Computed values

formula	symmetry	case	method	remark	result	measured
ZrTa8Te	P4/nmm	-	PBE	-	net spin moment 0.0 μ_B/atom	-
BaHfN2	P4/nmm	-	r²SCAN	-	computed smallest valence-to-conduction band separation at the same k-point 1.69 eV	smallest direct gap 2.18 eV (298 K, diffuse reflectance)
RbSiBO₄	P6₃	-	PBE	-	net spin moment 0.0 μ_B/atom	-
AlPSe4	I-4	-	PBEsol	-	bulk modulus B 21 GPa	-
alpha-Mg	-	-	LDA	-	lowest ω_opt(Γ) (< 0 if imaginary) 130.4 cm-1	-
Y₂Mo₄Al₃B₆	R3̄m	-	r2SCAN+rVV10	-	ρ 6.08 g cm⁻³; formation energy ΔE_cp relative to the most competing phases -31 meV per atom; cohesive energy of the solid 6.07 eV per atom; DOS(E_F) 0.50 per eV per atom	-
full-Heusler Co2ZrGa	Fm-3m	double counting: fixed, kelvin: 600	PBEsol+DMFT at 600 K with a fixed double counting	-	smaller of the magnetic-ion shares of the valence and conduction band edge states in DMFT, taken as 0 when no gap exists or a wide band sets it 0.0 %	-
LuZrCN	P4/mmm	-	PBEsol	-	room-temperature resistivity 16 micro-ohm cm	-
ZrTe	P6̄m2	-	PBEsol	-	lowest ω_opt(Γ) (< 0 if imaginary) 207.8 cm-1	-
Co₄GeSi₃	R3	-	LDA	-	cell volume per atom 11 Å3/atom	-
ZnMn₄S₈	F4̄3m	-	PBEsol	-	ρ 4.55 g cm⁻³	-
YTiNbO₆	P2₁/c	-	LDA	-	static dielectric constant ε_0 45	YTiNbO6 (euxenite, Pbcn): static permittivity 19 (ceramic, at microwave frequency)
LuF3	Cmcm	-	r2SCANh	-	cell volume per atom 11 Å3/atom	-
V₃S₄	P6₃/m	-	r²SCAN	-	ρ 3.62 g cm⁻³; formation energy ΔE_cp relative to the most competing phases 47 meV per atom; cohesive energy of the solid 4.95 eV per atom; DOS(E_F) 0.18 per eV per atom	-
MgZnSe₂	P3m1	-	PBE	-	lowest ω_opt(Γ) (< 0 if imaginary) 49.24 cm-1; direction-averaged optical dielectric constant 5.869; n_avg (long-wavelength limit, mean over directions) 2.423	-
RbLaS2	R-3m	-	r²SCAN	doubtful: it includes the strain energy of another functional's geometry	formation energy from the elements -2.2 eV per atom	-
V₃CAs	Cmcm	-	r²SCAN	-	computed E_g 0.0 eV	-
LiBr	P6₃/mmc	-	r2SCAN+D4	-	ρ 3.02 g cm⁻³	LiBr (NaCl structure, Fm-3m): density 3.464 g/cm³
LiCu₂Si	Fm3̄m	-	r²SCAN	-	formation energy from the elements -0.2 eV per atom	-
full-Heusler Fe₂VAl	-	-	r²SCAN	-	cell volume per atom 11 Å3/atom	-
W₂RuPt	Pmm2	-	PBEsol	-	Poisson's ratio (Hill) 0.282; v_L (polycrystal) 5.436 km/s; transverse elastic wave velocity in the polycrystal 2.995 km/s; Debye temperature from elastic constants 405.1 K	-
LiBePS₄	I4̄	-	HSE06	-	computed E_g 3.8 eV	-
WHfSi	I4mm	-	r²SCAN	-	cell volume per atom 17 Å3/atom	-
LiMnSb	P4/nmm	-	HSE06	-	computed E_g 1.2 eV	-